Li2EuGeS4 (I-42m): calculated and measured properties

Band gap: calculated: DFT-PBEsol 0.00 eV; vdW-DF3-opt2 0.00 eV; DFT (LDA) 0.06 eV; rev-vdW-DF2 0.00 eV; DFT-HSE06 2.13 eV; r2SCAN+rVV10 0.31 eV; B3LYP 2.46 eV; DFT-PBE 0.16 eV; r2SCAN0 3.28 eV; rVV10 0.00 eV; CAM-B3LYP, on the r2SCAN structure 5.23 eV; DFT-r2SCAN 0.36 eV; PBE0 2.93 eV; HSE06+D3 2.00 eV | lab: 2.54 eV (optical gap, reported as an indirect gap, at an unstated temperature)
Density: calculated: DFT-PBE 3.66 g/cm³; DFT-r2SCAN 3.7 g/cm³; DFT-PBEsol 3.872 g/cm³; r2SCAN+rVV10 3.77 g/cm³ | lab: 3.694 g/cm³ (tetragonal, 173 K, calculated from X-ray cell)
Lattice constant c: calculated: vdW-DF2 8.089 Å; B3LYP 8.091 Å; DFT-HSE06 7.78 Å; DFT-PBE 7.737 Å; DFT-r2SCAN 7.672 Å; HSEsol 7.614 Å; optB86b-vdW 7.562 Å; vdW-DF-cx 7.486 Å; r2SCAN+D4 7.64 Å; DFT (LDA) 7.354 Å; HSE06+D3 7.545 Å; DFT-PBEsol 7.467 Å; LAK 7.909 Å; PBE0 7.774 Å | lab: 7.696 Å
Lattice constant a: calculated: BLYP 6.593 Å; RPBE 6.616 Å; optB88-vdW 6.532 Å; vdW-DF3-opt2 6.512 Å; DFT-PBE 6.554 Å; DFT-PBEsol 6.489 Å; DFT-r2SCAN 6.534 Å; PBE+D3 6.468 Å; r2SCAN+D3 6.498 Å; r2SCAN+D4 6.514 Å; r2SCANh 6.537 Å; DFT (LDA) 6.41 Å; PBE0 6.535 Å; DFT-HSE06 6.538 Å | lab: 6.545 Å (tetragonal, 173 K)